Within r²SCAN, Ag2GaAlO4 (P-3m1) is found to have a volume of 11.5 Å³ per atom.
Within r²SCAN, TmCuS2 (Pnma) is found to have a volume of 19.9 Å³ per atom. In experiments on it, the volume is 20.40 Å³/atom (diffraction).
Within SCAN+rVV10, SmB5C (P4mm) (biaxially strained by +0.5% in the (001) plane) is found to have a volume of 9.6 Å³ per atom.
Within r2SCAN+rVV10, C16H8Cl2N6NiO4 (P-1) is found to have a volume of 10.1 Å³ per atom. When it is measured, the volume is 10.66 Å³/atom (298 K, diffraction).
C15 NdIr2 was studied in MS-B86bl, where its volume equals 18.0 Å³ per atom. In the lab, NdIr2 (Fd-3m) shows a volume of 18.33 Å³/atom (diffraction).
Pd6Cu (C2/m) was studied in r²SCAN, where its volume equals 14.5 Å³ per atom.
Lu2Pt3Pd3 (Pmmm) was studied in TM, where its volume equals 16.4 Å³ per atom.
Within PET-OMat-S (machine-learned potential), L10 MnPd (P4/mmm) (-0.5% biaxial strain in the (001) plane) (remark: doubtful: it relaxed to a cell whose proportions differ from the given one's by over 8%) is found to have a volume of 15.2 Å³ per atom. When unstrained MnPd (P4/mmm) is measured, the volume is 14.84 Å³/atom (diffraction).
Within PBEsol, TiNbSi4 (F222) (-3.6% uniaxial strain along [010]) is found to have a volume of 13.7 Å³ per atom.
Within r²SCAN, manganese telluride (MnTe) (P42/mnm) (remark: not the ground state) is found to have a volume of 34.0 Å³ per atom. As measured, MnTe (P63/mmc) has a volume of 25.20 Å³/atom (diffraction).
Within r²SCAN, CeTcSi (Pnma) is found to have a volume of 18.3 Å³ per atom.
chalcopyrite zinc silicon arsenide was studied in r2SCAN+rVV10, where its volume equals 21.2 Å³ per atom.